Q: What does HSE06 hybrid DFT give for AlCa2O3Br in P4/nmm, tetragonal?
A: The theoretical smallest direct gap is 6.30 eV and the bandgap calculated with spin–orbit coupling (SOC) is 5.77 eV.

Q: What does HSE06 hybrid DFT give for Ti2Cu7NaSe8 in F-43m, cubic?
A: The theoretical band-gap energy is 2.12 eV.

Q: What does r2SCAN meta-GGA give for V4Si2C in Pbam, orthorhombic?
A: The avg. Im ε_inter for λ from 800 to 2500 nm is 34.

Q: What does r2SCAN+rVV10 give for the (10-1) surface of SrCu2SnGeTe4 in Cm (remark: may be polar)?
A: The surface energy γ is 0.39 J/m2.

Task: estimate the r2SCAN meta-GGA result for Sc2RhIn8 in P4/mmm.
Answer: single-crystal elastic constant C11 126 GPa, single-crystal elastic constant C12 44.3 GPa, single-crystal elastic constant C13 52.4 GPa, single-crystal elastic constant C33 123 GPa, single-crystal elastic constant C44 27.8 GPa and single-crystal elastic constant C66 27.2 GPa

Q: What does r2SCAN meta-GGA give for ScZn2Sn2 in Cmcm?
A: The single-crystal elastic constant C11 is 136 GPa, the single-crystal elastic constant C12 is 55.7 GPa, the single-crystal elastic constant C13 is 42.9 GPa, the single-crystal elastic constant C22 is 103 GPa, the single-crystal elastic constant C23 is 56.9 GPa and the single-crystal elastic constant C33 is 133 GPa.

Task: estimate the PET-MAD-S 1.6 (machine-learned potential) result for PbGe3Si14C2 in Pm, monoclinic (+1% biaxial strain in the (100) plane).
Answer: elastic strain energy 2.509 meV per atom and average in-plane stress (σ_xx + σ_yy)/2 (tensile > 0) 1.925 GPa

Task: estimate the r2SCAN meta-GGA result for the (100) surface of Lu3HfPt4Sn4 in I-42m.
Answer: electron work function 4.13 eV

Q: What does r2SCAN shifted to the HSE06 gap give for BaPtO3 in C2/m?
A: The RI (long-wavelength limit) is 2.19, the optical dielectric constant is 4.78, the refractive index at 589 nm is 2.25, the zero-frequency electronic birefringence Δn(0) is 0.274, the birefringence at a wavelength of 589 nm is 0.303 and the Abbe number (ν_d) is 24.

Task: estimate the HSE06 hybrid DFT result for PuSrN2 in P6_3/mmc, hexagonal.
Answer: theoretical smallest direct gap 1.19 eV

Task: estimate the r2SCAN meta-GGA result for Ti2Mg2SrO7 in Imm2, orthorhombic (remark: has imaginary modes; without LO-TO splitting).
Answer: highest-frequency Γ mode without LO–TO splitting 781 1/cm

Q: What does HSE06 hybrid DFT give for a random mixed crystal of BaTi0.524Zr0.476O3 in Pm-3m, cubic?
A: The theoretical band-gap energy is 4.03 eV.

Q: What does r2SCAN+D4 give for CuSeO3 in P-1, triclinic (at 2 GPa) (remark: not the ground state)?
A: The cell volume per atom is 12.9 Å³/atom.
In the lab, CuSeO3 (P21/c) at ambient pressure shows a volume of 13.36 Å³/atom (diffraction).

Task: estimate the PBEsol ΔSCF, scaled to measurement result for La3Si6N11 in P4bm, tetragonal.
Answer: estimated E_abs (Ce³⁺, lowest 4f→5d) 2.67 eV

Q: What does r2SCAN meta-GGA give for Y2Mg3Cu in R-3m?
A: The real part ε_1 of the complex permittivity for 633 nm light is -8.7 and the imaginary part of the relative permittivity at 633 nm is 9.4.

Q: What does r2SCAN+rVV10 with HSE06 band edges give for P63/mmc CaIn2P2(10-10) on Cmcm BaCu4S3(011)?
A: The VBM of the film relative to the substrate is 0.653 eV and the CBM of the film relative to the substrate is 0.928 eV.